Cd2Hg2ZnSe5 (I-4m2), S-for-Se substitution (S_Se) (next to 2 Cd and 2 Zn), doped with 20% sulfur by HSE -> calculated largest E_g near the Fermi energy 0.761 eV, calculated HOMO-LUMO gap 0.761 eV
BeCd3Te4 (P-43m) by TASK -> calculated largest E_g near the Fermi energy 2.453 eV, calculated HOMO-LUMO gap 2.453 eV
Ag6TaNbS8 (P-4m2), neutral Ag vacancy (site 2 of 3), 32-atom cell by HSE -> calculated largest E_g near the Fermi energy 2.520 eV, calculated HOMO-LUMO gap 0.000 eV
Ga3Al4P6As (R3m), neutral Cu interstitial defect (Cu_i), cell size N_atoms = 56 by rev-vdW-DF2 -> calculated largest E_g near the Fermi energy 0.700 eV, calculated HOMO-LUMO gap 0.000 eV
Cd3HgZn4S8 (Pm) by DFT-LDA -> calculated largest E_g near the Fermi energy 0.741 eV, calculated HOMO-LUMO gap 0.741 eV
TiGeSi2O8 (Pm), Ga substituting for Ge, 1 in 4 by r²SCAN -> calculated largest E_g near the Fermi energy 1.918 eV, calculated HOMO-LUMO gap 0.000 eV
InGaAl2N4 (Amm2) by HSE -> calculated largest E_g near the Fermi energy 2.918 eV, calculated HOMO-LUMO gap 2.918 eV
eulytite (bismuth orthosilicate), Zr-for-Bi substitution (Zr_Bi), sublattice concentration 1/8 by r²SCAN -> calculated largest E_g near the Fermi energy 3.556 eV, calculated HOMO-LUMO gap 0.720 eV [lab value: undoped Bi4Si3O12 (I-43d): optical gap = 4.35 eV (single crystal, transmission cut-off wavelength)]
MgZn5O6 (P-4m2), neutral O self-interstitial (O_i), cell size N_atoms = 48 by DFT-LDA -> calculated largest E_g near the Fermi energy 1.189 eV, calculated HOMO-LUMO gap 1.189 eV
SrLaCuSe3 (P-1), neutral vacancy on the Cu sublattice (V_Cu), cell size N_atoms = 36 by GGA-PBEsol (remark: doubtful: it relaxed to a cell whose proportions differ from the given one's by over 8%) -> calculated largest E_g near the Fermi energy 0.742 eV, calculated HOMO-LUMO gap 0.000 eV
CsGeO6I (P312), neutral Li interstitial, 27-atom cell by revPBE0 -> calculated largest E_g near the Fermi energy 2.894 eV, calculated HOMO-LUMO gap 1.869 eV, net spin magnetisation per cell 1 μ_B, highest spin moment of any atom 0.137 μ_B
BaSnTi2O6 (P4mm) by r2SCAN+D3(BJ) -> calculated largest E_g near the Fermi energy 1.440 eV, calculated HOMO-LUMO gap 1.440 eV
In4Al3As6Sb (Cm), Sn-for-In substitution (Sn_In) (site 1 of 4), sublattice concentration 1/12 by r2SCAN+rVV10 -> calculated largest E_g near the Fermi energy 0.384 eV, calculated HOMO-LUMO gap 0.000 eV
MnGa2S3Te (P1), Zn substituting for Ga (site 1 of 2), 1 in 10 by HSE -> calculated largest E_g near the Fermi energy 1.462 eV, calculated HOMO-LUMO gap 0.950 eV, net spin magnetisation per cell 24 μ_B, highest spin moment of any atom 4.486 μ_B
SrCaSSe (R3m) by HSE -> calculated largest E_g near the Fermi energy 3.130 eV, calculated HOMO-LUMO gap 3.130 eV
gamma-indium monoselenide (R3m), vanadium-for-Se substitution (site 1 of 2), sublattice concentration 1/14 by HSE06+D3(BJ) -> calculated largest E_g near the Fermi energy 0.750 eV, calculated HOMO-LUMO gap 0.750 eV, net spin magnetisation per cell 5 μ_B, highest spin moment of any atom 3.243 μ_B [lab value: undoped InSe (γ, R3m): band gap = 1.25 eV (single crystal, 298 K, PL peak energy, exfoliated multilayer flake about 20 nm thick, photoluminescence)]
H2MnP2O7 (C2/c), Au-for-Mn substitution (Au_Mn), sublattice concentration 1/4 by TPSS -> calculated largest E_g near the Fermi energy 1.889 eV, calculated HOMO-LUMO gap 0.000 eV
MgIn2HfO6 (R3) by HSE -> calculated largest E_g near the Fermi energy 4.192 eV, calculated HOMO-LUMO gap 4.192 eV
Mo4S5Se2Te (P3m1) by GFN1-xTB (tight binding) (remark: doubtful: it relaxed to a cell whose proportions differ from the given one's by over 8%) -> calculated largest E_g near the Fermi energy 0.312 eV, calculated HOMO-LUMO gap 0.312 eV
ZnAs2F12 (P-1), Br-for-F substitution (Br_F) (site 6 of 6), sublattice concentration 1/36 by HSE06+D3(BJ) -> calculated largest E_g near the Fermi energy 3.347 eV, calculated HOMO-LUMO gap 3.347 eV
ScIn2AlN4 (P2/m), C substituting for N (next to 2 Al, 3 In and 1 Sc), 1 in 16 by MS0 (remark: doubtful) -> calculated largest E_g near the Fermi energy 0.901 eV
rhombohedral cadmium metastannate, neutral vacancy on the Cd sublattice (V_Cd), cell size N_atoms = 40 by Hartree-Fock (remark: doubtful) -> calculated largest E_g near the Fermi energy 4.595 eV [lab value: undoped CdSnO3 (ilmenite, R-3): band gap = 3.07 eV]
MgCd4HgS6 (Cm), neutral Hg-on-Cd antisite (Hg_Cd) (site 2 of 4), cell size N_atoms = 36 by M05-2X -> calculated largest E_g near the Fermi energy 4.120 eV, calculated HOMO-LUMO gap 4.120 eV
MgSO4 (Pmn21) by PBEsol+D3(BJ) -> calculated largest E_g near the Fermi energy 5.712 eV, calculated HOMO-LUMO gap 5.712 eV
open-framework silicon (Si24) by HSE -> calculated largest E_g near the Fermi energy 1.139 eV, calculated HOMO-LUMO gap 1.139 eV [lab value: band gap = 1.3 eV (Si24, orthorhombic, direct, approximate value)]
YLu2TaO7 (Cmcm) by HSE -> calculated largest E_g near the Fermi energy 5.098 eV, calculated HOMO-LUMO gap 5.098 eV
In2Ga2SeTe3 (P3m1), neutral vacancy on the Se sublattice (V_Se), cell size N_atoms = 32 by HSE06+D3(BJ) -> calculated largest E_g near the Fermi energy 0.420 eV, calculated HOMO-LUMO gap 0.420 eV
ZnIn2Se4 (P-42m), neutral Zn-on-In antisite, 28-atom cell by vdW-DF3-opt2 -> calculated largest E_g near the Fermi energy 0.838 eV, calculated HOMO-LUMO gap 0.000 eV [lab value: undoped ZnIn2Se4 (I-4): band gap = 1.82 eV]
Ca2Al2O5 (Ima2) by LAK -> calculated largest E_g near the Fermi energy 4.506 eV, calculated HOMO-LUMO gap 4.506 eV
LiSc2NbN4 (Fmm2), O-for-N substitution (O_N) (next to 1 Li, 1 Nb and 4 Sc), sublattice concentration 1/16 by rVV10 -> calculated largest E_g near the Fermi energy 0.645 eV, calculated HOMO-LUMO gap 0.000 eV
Zn2GeO4 (R-3), Cu substituting for Zn (site 1 of 2), 1 in 12 by HSE -> calculated largest E_g near the Fermi energy 3.529 eV, calculated HOMO-LUMO gap 3.529 eV, net spin magnetisation per cell 1 μ_B, highest spin moment of any atom 0.789 μ_B [lab value: undoped Zn2GeO4 (R-3): band gap = 4.9 eV (300 K)]
KNa2P (Pmmn), neutral P self-interstitial (P_i), cell size N_atoms = 32 by HSE -> calculated largest E_g near the Fermi energy 0.689 eV, calculated HOMO-LUMO gap 0.689 eV, net spin magnetisation per cell 1 μ_B, highest spin moment of any atom 0.207 μ_B